DFT results

amorphous Se$_{36}$Sb$_{33}$Ge$_{31}$ was studied in r2SCAN with HSE06's shift (remark: a learned potential made the glass), where its n at 1550 nm equals 4.538.
When IrSi3 (P63mc) is measured, the volume is 13.57 Å³/atom (diffraction). Within AM05, IrSi3 (P63mc) is found to have a cell volume per atom of 15 Å³/atom.
triclinic SrPt$_{2}$O$_{4}$ (No. 2) was studied in HSE06 hybrid DFT, where its largest unsigned sphere-projected magnetic moment among platinum sites equals 0.42 μ_B and its largest unsigned sphere-projected magnetic moment among oxygen sites equals 0.14 μ_B.
trigonal LaSc$_{2}$NC$_{2}$ (No. 164) was studied in HISS, where its DOS within ~0.2 eV of E$_{F}$ equals 0.551 states/eV per atom.
Ag2In (C2/c) was studied in HSE06 hybrid DFT, where its DOS within ~0.4 eV of E$_{F}$ equals 0.249 states/eV per atom.
Within r2SCAN meta-GGA, trigonal ZnGa$_{2}$ZrN$_{4}$ (No. 156) is found to have a bulk modulus B of 193 GPa.
Z phase (TaCrN) (under biaxial strain of -0.5% in the (100) plane) was studied in DFT (PBEsol), where its DOS within ~0.2 eV of E$_{F}$ equals 0.344 states/eV per atom, its E(ε) − E(0) equals 0.930 meV per atom and its ⟨σ$_{∥}$⟩ (tension positive) equals -2.864 GPa.
A lithium atom occupying a gallium lattice site ($\mathrm{Li_{Ga}}$) in beta-Ga$_{2}$O$_{3}$ was studied in HSE06 hybrid DFT (remark: another spin is within 0.1 eV), where its defect magnetic moment μ in the q = +1 state equals 3 μ_B.
Na2SrI2Br2 (C2/m) was studied in r2SCAN+rVV10, where its electric field gradient V$_{zz}$ at Br equals -7.90 ×10²¹ V/m², its η of the EFG at Br equals 0.03, its absolute value of the nuclear quadrupole coupling constant of bromine equals 58.9 MHz and its frequency of the uppermost Br NQR line equals 29.5 MHz.
CaSeO4·2H2O (C2/c) was studied in r2SCAN and r2SCAN+rVV10, where its high-frequency dielectric constant equals 2.56, its ε$_{ion}$ equals 3.65, its refractive index equals 1.60, its birefringence δ equals 0.029, its below-bandgap Fresnel reflectance equals 0.053 and its electronic polarizability volume equals 10.5 Å³ per formula unit.
trigonal PbGe$_{2}$O$_{6}$ (No. 162) was studied in r2SCAN meta-GGA, where its electric field gradient V$_{zz}$ at O equals -12.1 ×10²¹ V/m², its η of the EFG at O equals 0.40, its absolute value of the nuclear quadrupole coupling constant of oxygen equals 7.48 MHz and its frequency of the uppermost O NQR line equals 2.18 MHz.
KTlCu2Br2Cl2 (C2) was studied in DFT-LDA, where its electron effective mass equals 2.05 m0.
Within r2SCAN meta-GGA, orthorhombic AuGa (No. 62) is found to have an unscreened Drude plasma energy of 6.31 eV, an unscreened plasma energy (minimum over polarisation directions) of 5.21 eV, a lowest plasmon excitation energy of 12.31 eV, a plasmonic quality factor −ε$_{1}$/ε$_{2}$ at 633 nm of 0.63, an α$_{s}$ (opaque sample) of 27 % and a T$_{vis}$ of a 10 nm film of 13 %.
Hole transport in hexagonal CsSmO2 (P63/mmc) was studied in HSE06 hybrid DFT, where its Seebeck coefficient (1e+18 cm⁻³ doping, 300 K) equals 621 μV K⁻¹, its Seebeck coefficient (1e+19 cm⁻³ doping, 300 K) equals 425 μV K⁻¹, its Seebeck coefficient (1e+20 cm⁻³ doping, 300 K) equals 248 μV K⁻¹ and its Seebeck coefficient (1e+21 cm⁻³ doping, 300 K) equals 145 μV K⁻¹.
Within r2SCAN+rVV10, trigonal NiGa$_{2}$S$_{4}$(0001) surface (No. 164) (top layer S, then Ga) is found to have a surface energy per unit area of 0.1 J m-2.
tetragonal VWFe (No. 129) was studied in r2SCAN with spin–orbit coupling, where its V orbital moment for magnetization along the c axis equals -0.039 μ_B and its local orbital moment on V for spin quantisation along the a axis equals -0.046 μ_B.
rhombohedral Pb$_{2}$ZnSn$_{2}$S$_{5}$ (No. 166) (at the lattice parameters of Pb$_{2}$CdSn$_{2}$S$_{5}$) was studied in DFT-LDA, where its DOS within ~0.2 eV of E$_{F}$ equals 0.027 states/eV per atom.
P on Si's site in AgGaSiS4 (I-4) was studied in HSE06 hybrid DFT, where its (+/-) charge transition level above the VBM equals 2.34 eV and its (+/-) charge transition level below the CBM equals 1.21 eV.
Within r2SCAN meta-GGA, orthorhombic RhCu$_{5}$Au$_{6}$ (No. 71) is found to have a resistivity–mean free path product along the worst axis of 12.0 ×10⁻¹⁶ Ω m².
Within r2SCAN meta-GGA, monoclinic Rb$_{2}$Zn$_{3}$O$_{4}$ (No. 15) is found to have a calculated band gap of 2.0 eV.
TaV2O6 (Amm2) was studied in r2SCAN+U, where its pressure coefficient of the highest-frequency mode equals 2.6 cm-1/GPa, its Grüneisen parameter of the highest-frequency mode equals 0.67, its smallest Gruneisen parameter of phonon modes at 50 cm-1 and above equals -4.0 and its bulk modulus equals 212 GPa.
tetragonal BeCd$_{4}$Te$_{5}$ (No. 82) (at a pressure of 2 GPa) was studied in r2SCAN meta-GGA, where its minimum optical phonon frequency ω$_{min}$ at the Γ point (imaginary modes negative) equals 43.17 cm⁻¹, its orientationally averaged electronic relative permittivity ε$_{r}$,∞ equals 7.458 and its directionally averaged long-wavelength refractive index equals 2.731.
The (001) surface of VO(S2O7)(SO4) (P-1) (ending in O over 2 O, from the bulk band edges) was studied in r2SCAN+rVV10 (remark: The electron affinity lies outside the usual range, so it may be wrong), where its E$_{vac}$ − E$_{VBM}$ equals 9.3 eV.
tetragonal CaLaRh$_{2}$N$_{2}$ (No. 115) was studied in r2SCAN meta-GGA, where its volume-normalized absorption cross section of a small nanosphere in water (400–700 nm) equals 28 μm²/μm³ and its volume-normalized absorption cross section of a small nanosphere in water (700–1350 nm) equals 6.8 μm²/μm³.
Within r2SCAN+rVV10 shifted to the HSE06 gap, K6OI2Cl2 (C2/m) is found to have a n$_{∞}$ of 1.60, a high-frequency dielectric constant of 2.55, a n(589 nm) of 1.63, a long-wavelength Δn of 0.005, a birefringence (λ = 589 nm) of 0.007 and an Abbe number of 24.
Within rVV10, orthorhombic Ta2WVS8 (Pmm2) is found to have a magnetization M of 0.1 μB per atom.
Within r2SCAN+rVV10, monoclinic YSc$_{2}$In$_{3}$Se$_{6}$ (No. 12) is found to have a one-dimensional rms displacement of Y atoms at 0 K of 0.041 Å, a one-dimensional rms displacement of Sc atoms at 0 K of 0.049 Å, a one-dimensional rms displacement of In atoms at 0 K of 0.058 Å and a one-dimensional rms displacement of Se atoms at 0 K of 0.045 Å.
Within r2SCAN+rVV10, rhombohedral PbBi$_{3}$Te$_{6}$ (No. 166) is found to have a modulus of rigidity of 11 GPa and an elastic modulus (E) of 30 GPa.
pyrochlore La$_{2}$Hf$_{2}$O$_{7}$ (No. 227) was studied in G0W0@r2SCAN, with spin-orbit coupling where it matters, at 300 K, where its hole DOS effective mass (G0W0) equals 2.87 m0.
orthorhombic TaBe (No. 63) was studied in r2SCAN meta-GGA, where its absolute value of the nuclear quadrupole coupling constant of beryllium equals 0.108 MHz and its frequency of the uppermost Be NQR line equals 0.055 MHz.
Within r2SCAN+U, Pt2VO6 (C2/m) is found to have a formation energy per atom of -1.3 eV/atom.
Within r2SCAN meta-GGA, Ca6Zn2Sn (Immm) is found to have a plasma frequency of 2.00 eV, a v$_{F}$,rms of 3.06 ×10⁵ m/s, a ρ$_{0}$ × λ of 43.0 ×10⁻¹⁶ Ω m², an ω$_{p}$,min of 1.67 eV, a largest principal value of ω$_{p}$ of 2.17 eV and a ρ$_{0λ}$ along the best axis of 36.9 ×10⁻¹⁶ Ω m².